DFT results

r²SCAN run on Fe15GaAl4 (P4/mmm) finished: orbital-resolved DOS at E_F for Fe 3d (eV⁻¹ per Fe atom) = 0.37, orbital-resolved DOS at E_F for Ga 4s (eV⁻¹ per Ga atom) = 0.023, orbital-resolved DOS at E_F for Ga 4p (eV⁻¹ per Ga atom) = 0.27, orbital-resolved DOS at E_F for Al 3p (eV⁻¹ per Al atom) = 0.27
r²SCAN run on BaPt(SO4)2 (C2/m) finished: shear modulus = 13.9 GPa, Young modulus = 36.5 GPa, lateral contraction ratio ν = 0.31, mass density = 4.57 g/cm3, bulk modulus of elasticity = 21.2 GPa, universal anisotropy = 10
r²SCAN run on cubic perovskite KFeF3, Sr_K, sublattice concentration 1/8 (remark: doubtful: the cells may be in different spin or electronic states, so their differences needn't come from the stated change) finished: near-Fermi-level density of states (DOS, window half-width ≈ 0.4 eV) = 0.279 states/eV per atom
optB88-vdW run on La3Ga2Ge4, (001) film, about 8 Å thick (on the ordered crystal's own axes), with Zn for the outermost Ga finished: vacuum work function = 3.8 eV
EAM (force field) run on TaAu (P4/mmm) (remark: doubtful: it relaxed to a cell whose proportions differ from the given one's by over 8%) finished: wavenumber of the lowest-lying optical phonon at the Brillouin zone centre (negative if imaginary) = 56.47 cm^-1
r2SCAN+rVV10 with HSE06 band edges run on Cd7ZnTe8 (F-43m), Te vacancy, site 16e at 0.38 0.38 0.38 (remark: further charges may be stable) finished: ZPL for capture of a valence-band hole (initial charge state +1) = 1.19 eV
HSE run on ordered Ta0.5Nb0.5S2 (P-6m2) finished: magnitude of the largest Nb magnetic moment within atomic spheres = 0.53 μ_B, magnitude of the largest Ta magnetic moment within atomic spheres = 0.37 μ_B
r²SCAN run on ScHf3Zn8 (P3m1) finished: mean Bader charge on scandium atoms = 1.41 e, mean Bader charge on hafnium atoms = 1.05 e, mean Bader charge on zinc atoms = -0.57 e
r²SCAN run on HfPdPt2 (P4/mmm) finished: unscreened plasma energy of the conduction electrons = 2.49 eV, lowest plasmon energy = 22.60 eV, onset of interband transitions = 0.66 eV, solar energy absorption of an opaque layer = 45 %, daylight transmittance of a 10 nm film = 10 %, hyperbolic bandwidth = 0.00 eV
r²SCAN run on Mn3Ge (Pmmn) finished: mass density = 7.23 g/cm3
r2SCAN+rVV10 run on glassy 50ZrO2·30TiO2·20PbO (remark: a learned potential made the glass; this method failed its lab check; its conductivities tend to be low) finished: Allen-Feldman thermal conductivity at 600 K = 0.961 W m-1 K-1
r2SCAN+rVV10 with HSE06 band edges run on RbIO3(11-20) (R3m) grown on MoSe2(0001) (P63/mmc) finished: E_v(RbIO3) - E_v(MoSe2) = -1.01 eV, E_c(RbIO3) - E_c(MoSe2) = 1.17 eV
r²SCAN run on NdNi2In (Pmma) finished: dimensionless electron–phonon coupling (EPC) strength λ = 0.30, partial λ of the lowest three phonon branches relative to λ_tot = 25 %, critical temperature for superconductivity with the 4f electrons treated as nonmagnetic = 0.00 K, superconducting transition temperature from an anisotropic calculation without 4f moments = 0.00 K, phonon-enhanced Sommerfeld coefficient = 6.1 mJ/(K² mol of formula units), total density of states at E_F (spin up + spin down) = 0.50 per eV per atom
r²SCAN run on Mn3CoP4 (Pm) finished: mean Bader atomic volume of manganese = 9.4 Å3, mean Bader atomic volume of cobalt = 9.8 Å3, mean Bader atomic volume of phosphorus = 14.7 Å3
r²SCAN run on Sr2Rh3Ge5 (Ibam) finished: mean Bader atomic volume of strontium = 17.2 Å3, mean Bader atomic volume of rhodium = 20.5 Å3, mean Bader atomic volume of germanium = 18.6 Å3
r²SCAN run on Ca2NiH4 (C2/c) finished: principal component of the electric field gradient at the nickel site = -0.96 ×10²¹ V/m², EFG asymmetry (Ni) = 0.75, size of the Ni NMR quadrupolar coupling C_Q = 3.76 MHz, frequency of the uppermost Ni NQR line = 2.05 MHz
r2SCAN+rVV10 run on Ca3MgBr8 (R-3m) finished: lattice strain on going from bulk to free-standing monolayer = -0.2 %, bulk layer spacing d = 6.27 angstrom, minimum interatomic separation between neighbouring layers = 3.88 angstrom
r2SCAN+U run on RbU(SO4)2 (P63/mmc) finished: mass density = 4.95 g/cm3
r2SCAN + SOC run on SnIrS (P21/c), hole carriers (remark: The undoped crystal's own electrons and holes change the coefficient by 10 μV/K or more up to 10¹⁹ per cm³ at 600 K and up to 10¹⁹ at 900 K, and the second set's often at heavier doping and lower temperature too. Those values hang on the gap, and on giving electrons and holes the same relaxation time. r2SCAN usually makes a gap too narrow. HSE06 gives these bands a gap of 0.70 eV) finished: peak thermoelectric power factor per relaxation time at 300 K = 3.5 ×10¹⁰ W/(m K² s), peak thermoelectric power factor per relaxation time at 600 K = 11 ×10¹⁰ W/(m K² s), peak thermoelectric power factor per relaxation time at 900 K = 20 ×10¹⁰ W/(m K² s)
LDA+U run on MnSeF (P3m1), freestanding sheet, 4L finished: near-Fermi-level density of states (DOS, window half-width ≈ 0.2 eV) = 0.395 states/eV per atom, degree of spin polarisation around E_F = 60.93 %, largest on-site spin moment = 4.303 μ_B
a hybrid's calculation of manganese's light (HSE06 ΔSCF on r2SCAN+U's structure, scaled to measurement) run on NaCaAlF6 (P-31c) finished: E_em(Mn²⁺) = 2.486 eV
r²SCAN run on Ba3In2Ge4 (P31m) finished: ΔH_f = -0.6 eV/atom
r²SCAN run on SrNbO3 (Cmcm) finished: stiffness matrix element C44 = 52.6 GPa, stiffness matrix element C55 = 69.7 GPa, stiffness matrix element C66 = 60.1 GPa
r2SCAN+U run on NiIrSbO6 (P42nm), at 600 K finished: frequency ω at which the normalized cumulative κ_L of 100 nm grains reaches 50% = 101 cm^-1, frequency ω at which the normalized cumulative κ_L of 100 nm grains reaches 90% = 215 cm^-1